Crystal, Symmetry, System, expt., Theory, Remark, Direction-averaged CLTE at 300 K [ppm/K], Thermodynamic Grüneisen parameter γ_th at 300 K, Constant-pressure heat capacity at 300 K [J/(mol K)], S(298.15 K) [J/(mol K)]
Al3BAs4, P-43m, -, -, PET-OMAD-S (machine-learned potential), -, 4.498, 0.603, 171.84, 205.76
Mg8SnSi3, Pm-3m, -, -, PET-OMAD-S (machine-learned potential), -, 15.76, 1.383, 279.8, 339.1
rock-salt ScN, Fm-3m, -, "linear thermal expansion coefficient 8.1 10⁻⁶/K (Debye-Scherrer X-ray diffraction), heat capacity 37 J/(mol K), standard entropy 7.1 cal/(mol K) (298 K)", PET-OMAD-S (machine-learned potential), -, 7.952, 1.650, 37.84, 29.60
face-centered cubic gold (Au), -, -, "linear thermal expansion coefficient 13.9 10⁻⁶/K (298 K), Grüneisen parameter 3.09 (298 K), heat capacity 25.2 J/(mol K) (fcc, 293 K), standard entropy 11.4 cal/(mol K) (298 K, third-law calorimetry)", DFT-PBEsol, -, 14.55, 3.170, 25.72, 47.99
clausthalite (lead selenide) (PbSe), -, -, "linear thermal expansion coefficient 19.4 10⁻⁶/K (cubic, 300 K), Grüneisen parameter 2 (powder, 298 K, thermodynamic), heat capacity 50.61 J/(mol K) (298.15 K), standard entropy 102.5 J/(mol K) (clausthalite, 298.15 K)", DFT-PBEsol, -, 18.27, 2.055, 50.78, 100.48
α-chromium (Cr), -, under 4 GPa pressure, "Cr (A2 (bcc), Im-3m) at ambient pressure: heat capacity 23.35 J/(mol K) (298 K); Cr (Im-3m) at ambient pressure: linear thermal expansion coefficient 6.2 10⁻⁶/K (298 K, wrought), standard entropy 23.77 J/(mol K); Cr (bcc, Im-3m) at ambient pressure: Grüneisen parameter 0.94", PET-OMAD-S (machine-learned potential), -, 8.374, 1.991, 22.32, 22.30
zinc blende boron arsenide (BAs), -, -, "linear thermal expansion coefficient 3.85 10⁻⁶/K (cubic, X-ray diffraction), Grüneisen parameter 0.84 (300 K, from expansion and specific heat), heat capacity 31.4 J/(mol K) (zincblende, 300 K), standard entropy 31.5 J/(mol K) (298 K)", DFT-PBEsol, -, 3.977, 0.805, 34.38, 31.52
PbBa3F8, Pm-3m, -, -, PET-OMAD-S (machine-learned potential), -, 20.70, 1.807, 290.9, 415.8
PbMg3Se4, Pm-3m, -, -, PET-OMAD-S (machine-learned potential), -, 23.98, 2.218, 202.00, 321.28
WNb3, Fm-3m, -, -, PET-OMAD-S (machine-learned potential), -, 7.336, 1.667, 96.48, 143.36
CaWO4, I41/a, -, "linear thermal expansion coefficient 14.1 10⁻⁶/K (scheelite, polycrystal, 298 to 1123 K, dilatometry), Grüneisen parameter 1.177 (tetragonal, 293 K, Hill average of measured adiabatic single-crystal elastic constants), heat capacity 114.1 J/(mol K) (single crystal, 298.15 K, adiabatic calorimetry), standard entropy 126 J/(mol K) (tetragonal)", DFT-PBEsol, -, 10.54, 1.050, 114.60, 129.96
ordered CaSe0.25S0.75, Pm-3m, -, -, PET-OMAD-S (machine-learned potential), -, 15.16, 1.562, 47.56, 60.30
rock-salt NbC, Fm-3m, at 6 GPa, "NbC (B1, Fm-3m) at ambient pressure: heat capacity 36.8 J/(mol K); NbC (Fm-3m) at ambient pressure: standard entropy 8.9 cal/(mol K) (298 K); NbC (face-centred cubic, Fm-3m) at ambient pressure: linear thermal expansion coefficient 6.84 10⁻⁶/K", PET-OMAD-S (machine-learned potential), -, 8.844, 2.747, 38.00, 39.30
ordered Al0.25Ga0.75P, P-43m, -, -, DFT-PBEsol, -, 4.412, 0.640, 43.14, 50.02
face-centered cubic rhodium (Rh), -, -, "linear thermal expansion coefficient 8.4 10⁻⁶/K (293 K, selected literature value), Grüneisen parameter 2.26, heat capacity 25 J/(mol K) (298.15 K, evaluated compilation), standard entropy 7.53 cal/(mol K) (fcc)", PET-OMAD-S (machine-learned potential), -, 8.406, 2.405, 23.82, 29.73
bcc sodium (Na), -, -, "linear thermal expansion coefficient 69 10⁻⁶/K (293 K), Grüneisen parameter 1.2 (bcc), heat capacity 28.2 J/(mol K) (β, 298 K), standard entropy 51.3 J/(mol K) (bcc, 298 K)", DFT-PBEsol, doubtful, 58.76, 1.224, 26.48, 48.84